Computed values

Formula; Symmetry; Case; Functional; Result; measured
hexagonal cobalt monoxide; -; -; r2SCAN+U; "mass per unit volume 5.21 g cm⁻³; energy above the lowest-energy combination of other phases -79 meV/atom"; CoO (Fm-3m): density 6.39 g/cm³ (293 K)
GaPd2; I4/mmm; -; the RPA on formation and cohesion (on PBEsol's orbitals); "ΔEf^RPA -0.61 eV atom⁻¹; RPA atomization energy per atom 3.85 eV atom⁻¹"; GaPd2 (Pnma): formation enthalpy -193.2 kJ/mol (powder, direct synthesis calorimetry)
BLiRh6; R-3; -; r2SCAN; magnetization M 0.00 μB/atom; -
2H-silver gallium oxide; P63/mmc; -; PET-OMAD-S (machine-learned potential); "Hill shear modulus 45.59 GPa; E_Hill 124.0 GPa; elastic stiffness c11 232.7 GPa; elastic stiffness c12 84.99 GPa; elastic stiffness c13 77.98 GPa; elastic stiffness c33 418.6 GPa"; -
chalcopyrite magnesium silicon nitride; I-42d; -; HSE06; "computed direct gap Eg^dir 4.97 eV; mass per unit volume 3.17 g cm⁻³; energy above the lowest-energy combination of other phases 33 meV/atom"; MgSiN2 (Pna21): smallest direct gap 6.35 eV (film, optical transmittance), density 3.12 g/cm³ (X-ray density, X-ray powder diffraction)
CoCsO2; I-42d; -; r2SCAN+U; computed direct gap Eg^dir 1.60 eV; -
MgNSe3; R-3; free-standing 2D crystal, thickness 1 layer; PBE+D3(BJ); cleaving energy 0.44 J m-2; -
CoGaAlO4; Imma; -; r2SCAN+U; "mass per unit volume 5.23 g cm⁻³; energy above the lowest-energy combination of other phases 7 meV/atom"; -
CdPb; P4/mmm; -; r2SCAN; volume per atom 26.9 Å³ per atom; -
GaInN2; P-4m2; -1.2% axial strain in the [001] direction; PW91; "strain-induced change in total energy 0.747 meV/atom; σ (uniaxial, tension positive) -1.374 GPa"; -
Sc2CI2; R-3m; -; r2SCAN+rVV10; volume per atom 23.1 Å³ per atom; -
hexagonal gallium(III) nitride; -; -2.25% (0001) biaxial strain; PBEsol; "cell parameter a 3.110 angstrom; c 5.240 angstrom; mass per unit volume 6.336 g cm⁻³; mean nearest-neighbor separation 1.919 angstrom; shortest center-to-vertex distance in the Ga coordination polyhedron 1.919 angstrom; distance from gallium to the furthest atom in its first coordination sphere 1.942 angstrom"; "unstrained GaN (P63mc): density 6.15 g/cm³ (298 K); unstrained GaN (hexagonal, P63mc): a = 3.19, c = 5.177 Å (polycrystal, powder X-ray diffraction)"